Simulation summary

Task: estimate the r²SCAN+rVV10 result for PbZnO2(OH)2 (P21/c).
Answer: ΔHf -1.23 eV atom⁻¹

Task: estimate the r2SCAN result for Ir3Zn (Imm2).
Answer: bulk elastic modulus 300 GPa

Q: What does r2SCAN give for RuSbO4 (P2/c)?
A: The ΔHf is -1.27 eV atom⁻¹.

Task: estimate the r2SCAN result for YRu4Sb12 (Im-3).
Answer: calculated band gap including spin-orbit coupling 0.00 eV

Task: estimate the r2SCAN result for Li2Ta2O3F6 (P3121).
Answer: E_hull 0.0 meV/atom, cohesive energy of the solid 5.87 eV atom⁻¹, ρ_calc 4.70 g/cm³ and ΔEf with SOC -3.335 eV atom⁻¹

Q: What does r²SCAN+SOC give for holes in AgCuCdSiSe4 (I-4) (remark: The undoped crystal's own electrons and holes change the coefficient by 10 μV/K or more up to 10¹⁸ per cm³ at 600 K and up to 10¹⁹ at 900 K, and the second set's often at heavier doping and lower temperature too. Those values, of which some even have their sign reversed, hang on the gap, and on giving electrons and holes the same relaxation time. r2SCAN usually makes a gap too narrow. HSE06 gives these bands a gap of 1.32 eV)?
A: The maximum PF/τ at room temperature is 21 ×10¹⁰ W/(m K² s), the maximum PF/τ at 600 K is 49 ×10¹⁰ W/(m K² s) and the maximum PF/τ at 900 K is 63 ×10¹⁰ W/(m K² s).

Task: estimate the PBEsol result for MnO2 (Pnnm).
Answer: cell volume per atom 9.0 Å^3/atom
Experimentally, MnO2 (P42/mnm) has a volume of 9.30 Å³/atom (diffraction).

Q: What does r2SCAN give for FeGa (R-3m)?
A: The real part of the dielectric function at 633 nm is -5.7 and the imaginary permittivity ε″ at 633 nm is 27.

Task: estimate the r2SCAN result for In3SbP2As2 (Amm2) (remark: without LO-TO splitting).
Answer: highest Γ-point phonon frequency 292 cm-1

Q: What does r²SCAN+rVV10 give for MnTaTe5 (Cmcm)?
A: The Vzz(Mn) is -1.48 ×10²¹ V/m², the η of the EFG at Mn is 0.62, the Mn quadrupolar coupling magnitude is 11.8 MHz, the Mn NQR frequency ν_NQR (highest line) is 3.32 MHz, the Vzz(Ta) is 2.89 ×10²¹ V/m² and the η of the EFG at Ta is 0.37.

Q: What does r²SCAN+rVV10 give for an YGe(010)/CuBSe2(110) junction?
A: The shortest nearest-neighbour distance across the interface is 2.60 angstrom and the interfacial dipole shift is -1.98 eV.

Q: What does r²SCAN+SOC give for TiFeRhGe (F-43m)?
A: The Rh orbital moment for magnetization along the a axis is 0.003 μB.

Q: What does r²SCAN+rVV10 give for LiAgH2F8 (P-1)?
A: The Vzz(Li) is -0.097 ×10²¹ V/m², the η of the EFG at Li is 0.28, the Li quadrupolar coupling magnitude is 0.094 MHz, the Li NQR frequency ν_NQR (highest line) is 0.048 MHz, the Vzz(Ag) is -1.72 ×10²¹ V/m² and the η of the EFG at Ag is 0.86.

Q: What does r²SCAN shifted to the HSE06 gap give for AcHS (P63/mmc)?
A: The ordinary refractive index at 589 nm is 2.51 and the c-axis refractive index at 589 nm is 2.46.

Task: estimate the r²SCAN+rVV10 result for a self-trapped electron in wurtzite MgSe (P63mc) (remark: no self-trapped carrier was found).
Answer: stabilisation energy of the self-trapped state 0.00 eV

Q: What does PBEsol give for VCoSi (F-43m)?
A: The calculated VBM–CBM gap is 0.53 eV.

Task: estimate the r2SCAN result for La3Mg11 (Immm).
Answer: lanthanum 5d occupation number per atom 3.0, occupied La 5d band center relative to the Fermi level -1.22 eV, lanthanum 4f occupation number per atom 0.1 and occupied La 4f band center relative to the Fermi level -0.75 eV

Task: estimate the r2SCAN result for ErInO3 (R3c).
Answer: ρ_calc 8.21 g/cm³ and formation energy ΔEcp relative to the most competing phases 46 meV/atom

Task: estimate the r2SCAN result for Hf3Zn2Ga4 (C2/m).
Answer: absorptive part of the interband relative permittivity at 3 eV 17 and absorptive part of the interband relative permittivity at 5 eV 14

Q: What does r2SCAN give for La2RuRhP2O2 (P-4m2)?
A: The elastic stiffness C11 is 246 GPa, the elastic stiffness C12 is 94.4 GPa, the elastic stiffness C13 is 69.2 GPa, the elastic stiffness C33 is 140 GPa, the elastic stiffness C44 is 43.0 GPa and the elastic stiffness C66 is 112 GPa.

Q: What does r²SCAN+SOC give for Hg2CdS3 (Cc) (remark: The undoped crystal's own electrons and holes change the coefficient by 10 μV/K or more up to 10¹⁹ per cm³ at 600 K and up to 10¹⁹ at 900 K, and the second set's often at heavier doping and lower temperature too. Those values, of which some even have their sign reversed, hang on the gap, and on giving electrons and holes the same relaxation time. r2SCAN usually makes a gap too narrow. HSE06 gives these bands a gap of 0.94 eV)?
A: The S (undoped, third-best conducting axis, 300 K) is -460 μV/K, the S (undoped, third-best conducting axis, 600 K) is -207 μV/K and the S (undoped, third-best conducting axis, 900 K) is -133 μV/K.

Task: estimate the r2SCAN result for the AlAs/GaAs(001) heterojunction with an interfacial H interstitial (1.56×10¹⁴ per cm²) (remark: a nearly equal site gives another shift).
Answer: E_rel of an interstitial in the GaAs interior vs. the main interface site 0.07 eV, energy change on moving from the main interface site to an interstitial site in the interface 0.00 eV and E_rel of an interstitial in the AlAs interior vs. the main interface site -0.02 eV

Task: estimate the evGW@r²SCAN result for PbH4 (C2/c) (at 2 GPa).
Answer: calculated direct gap Eg,dir 6.820 eV

Task: estimate the r²SCAN and HSE06 result for Ag5CuF8 (I-4).
Answer: elastic stiffness C16 -4.6 GPa